Computed values

compound  space group  case  functional  remark  calculated electronic band gap [eV]  expt.
PbSbNO2  Ima2  -  revPBE0  -  1.21  -
KDy(SO4)2·H2O  P21/c  -  HSE06  4f levels left out  7.62  -
CaAg2Ga2  P4/nmm  -  r²SCAN  -  0.00  -
rocksalt LiCl  -  at the r2SCAN geometry  CAM-B3LYP  -  10.90  band gap = 9.5 eV (rock-salt, approximate)
Ag2GeTe2S  Cmc21  -  HSE06  -  0.67  -
KMg2Cd2P3  R-3m  on the lattice of KMg2Cd2As3  HISS  -  1.56  -
silver cadmium gallium sulfide (AgCd2GaS4)  Pmn21  -  PBE0  -  2.88  band gap = 2.15 eV (300 K)
zirconium chloride (ZrCl4)  P2/c  -  HSE06+D3  -  4.84  -
calcium fluoride (CaF2)  Fm-3m  -  dielectric-dependent hybrid r2SCAN  -  12.80  band gap = 11.8 eV
IrCu2Ag  P4/mmm  -  r²SCAN  -  0.00  -
Ge2P2Se6  P21/c  -  HSE06+D3  -  2.14  -
Mg24Cd6AuGaS32  P-43m  -  r2SCANh  -  2.49  -